* Ba4RhAg2 (C2/m): r2SCAN atomic volume 38.8 Å³ per atom
* intermetallic Ca2Sn2Bi3 (C2/m, #12): r2SCAN+rVV10 density of states at the Fermi level with spin-orbit coupling 0.27 per eV per atom
* B2 RuAl (Pm-3m): r2SCAN cell length a 2.982 Å, crystallographic density Dx 8.016 g/cm^3, average nearest-neighbor distance 2.583 Å, average distance from Ru to its 8 nearest neighbors 2.583 Å [observed: a = 2.992 Å (quoted from Fleischer et al.), density 7.87 g/cm³ (CsCl type (B2), theoretical density)]
* (110)-oriented intermetallic TaV2Ru surface (F-43m, #216), 8.6 Å film: HSE06 mean density of states in a window of roughly ±0.2 eV centred on EF 0.684 states/eV per atom
* intermetallic La3Pd4Zn4 (Immm, #71), neutral vacancy on the La sublattice (VLa), La-rich: r2SCAN formation enthalpy 2.92 eV
* BaSrTi2O6(110) (I4mm) [perovskite (100)] with a ZnSnP2(100) (I-42d) overlayer: r2SCAN+rVV10 with HSE06 band edges valence band offset ΔEv (positive if lower in the substrate) 1.88 eV, conduction band offset ΔEc (positive if lower in the substrate) 0.29 eV
* (112)-oriented intermetallic Sr2Pt3AuGa4 surface (P-4m2, #115), top layer PtGa, then Sr2PtAuGa2: r2SCAN isotropic surface stress f (tensile positive) 0.6 N/m
* TiAl(101) in contact with PtSi(111): r2SCAN+rVV10 (remark: this method failed its lab check) interfacial work of separation 3.21 J/m^2, Wad (capped at 2γ_metal) 3.21 J/m^2, contact angle θ 55 °
* strontium chromium fluoride (SrCrF5) (P212121, #19): HSE06 calculated band-gap energy 5.81 eV
* Sc6PS3 (P21/m, #11): r2SCAN Sc-3d N(EF) per eV per Sc atom 0.80, P-3p N(EF) per eV per P atom 0.053, S-3p N(EF) per eV per S atom 0.044
* Co(111) (Fm-3m) on a Ti5Si3(0001) (P63/mcm) substrate: r2SCAN+rVV10 interfacial work of separation 4.29 J/m^2, shortest distance across the interface 2.27 Å, junction contact potential 0.77 eV
* erbium cobalt germanide (Er2Co3Ge5) (C2/c, #15): r2SCAN Er-5d N(EF) per eV per Er atom 0.38, Co-3d N(EF) per eV per Co atom 0.67, Ge-4s N(EF) per eV per Ge atom 0.021, Ge-4p N(EF) per eV per Ge atom 0.19
* MoO2(100) (P42/mnm) on a Sr2Ta2O7(010) (Cmcm) substrate: r2SCAN+rVV10 shortest distance across the interface 2.72 Å, potential step due to the interface dipole -0.29 eV
* iron silicide (Fe5Si3) (Im-3m, #229), (211) slab, top layer Fe3Si, then Fe2Si2: r2SCAN workfunction 4.33 eV
* Ba2Cu2GaF12 (P-1): HSE06 calculated direct gap Eg^dir 0.88 eV
* scandium selenide (Sc2Se3) (Fddd, #70), Co on the Sc site (CoSc), site 16g at 0.12 0.12 0.04: r2SCAN with HSE06 band edges zero-phonon line for hole capture in charge state -2 1.16 eV, Franck-Condon shift dFC for capture of a hole by a center of charge -2 0.40 eV, average phonon energy ⟨ħω⟩ for hole trapping at a defect of charge -2 26 meV, lower limit of the Huang-Rhys parameter for hole capture at q = -2 15.3, classical hole capture barrier (q = -2) 0.37 eV, emission peak energy for radiative hole capture in charge state -2 0.77 eV
* technetium iron silicide (Tc2FeSi) (Pmn21, #31): r2SCAN atomic volume 13.0 Å³ per atom
* MnCuP2S6 (C2, #5): r2SCAN+rVV10 shifted to the HSE06 gap long-wavelength refractive index 3.57, optical permittivity ε_opt 12.7, long-wavelength birefringence 2.208, birefringence at a wavelength of 589 nm 2.293, direct absorption onset at α = 1 μm⁻¹ 1.14 eV
* (101)-oriented intermetallic Nb4RuPt3 surface (I4/mmm, #139), sites: 2: RPA, on RPBE's structures RPA adsorption energy of CO -1.89 eV
* zinc-blende ZnS (F-43m), Ge on S's site, in the growth that favours it most: r2SCAN with HSE06 band edges formation energy with the Fermi level at midgap 2.63 eV
* (110)-oriented V6Ni4Bi2Ag3NaO24 surface (I212121, #24): r2SCAN+U E_surf 0.80 J/m^2
* InBP2 (P3m1), -0.75% biaxial strain in the (0001) plane: r2SCAN cell length a 3.618 Å, unit cell dimension c 12.64 Å, crystallographic density Dx 4.346 g/cm^3, average nearest-neighbor distance 2.168 Å, shortest P nearest-neighbour distance 1.954 Å, d_max from P to its first coordination shell 2.465 Å
* aluminum sulfide (Al2S3) (Cc, #9), at 300 K: r2SCAN lattice heat conductivity 9.6 W m-1 K-1, lattice contribution to thermal conductivity in the isotopically pure limit 9.7 W m-1 K-1, κL at 100 nm grain size 5.3 W m-1 K-1, thermal diffusivity due to phonons 6.1 mm²/s, constant-volume heat capacity 1.58 MJ/(m³ K), anharmonic phonon linewidth as a percentage of phonon frequency (weighted by heat capacity) 0.84
* cesium rubidium neptunium oxide (Cs3Rb2NpO6) (C2/m, #12): r2SCAN shifted to the HSE06 gap+SOC direct absorption onset at α = 1 μm⁻¹ 3.43 eV, calculated absorption onset energy minus bandgap 0.49 eV, direct absorption onset at α = 10 μm⁻¹ 4.60 eV, optical absorption coefficient for vertical transitions at a wavelength of 589 nm 0.00 per μm, ideal PCE at 0.5 μm absorber thickness (direct transitions only) 2.3 %
* thallium lanthanum bismuth sulfide (Tl3La2BiS6) (C2/m, #12): r2SCAN+rVV10 splitting of the top two valence bands 0.78 eV
* K3Pm3ZrS8 (R-3m): r2SCAN+rVV10 (remark: 4f levels left out) energy above the ground-state hull 19 meV per atom, crystallographic density Dx 3.58 g/cm^3
* sodium lithium calcium iodide (NaLiCaI4) (Imma, #74): r2SCAN+rVV10 E_f -1.59 eV atom⁻¹
* Ba2HBr2F (P-4m2), at 600 K: r2SCAN+rVV10 a-axis lattice thermal conductivity 1.6 W m-1 K-1, κL along b 1.6 W m-1 K-1, lattice part of the thermal conductivity along c 1.1 W m-1 K-1
* cadmium zinc selenide (CdZnSe2) (I-42d, #122), neutral vacancy on the Cd sublattice (VCd), Cd-rich: r2SCAN+rVV10 formation energy before relaxation 4.03 eV, variation of the total magnetic moment 0.0 Bohr magnetons
* UIrGa5 (P4/mmm), +1% uniaxial strain along [100]: SevenNet-0 (machine-learned potential) E(ε) − E(0) 0.560 meV per atom, longitudinal stress in uniaxial tension (+) or compression (−) 1.002 GPa
* TiRhSn (P-62m): r2SCAN bare Drude plasma energy 1.41 eV, first (lowest) plasmon energy 12.73 eV, opaque-surface solar absorptance α_sol 45 %, visible transmittance T_vis at a film thickness of 10 nm 16 %, average interband ε₂ between 800 and 2500 nm 28
* KLiZnP2O7 (Pmc21): r2SCAN crystallographic density Dx 2.95 g/cm^3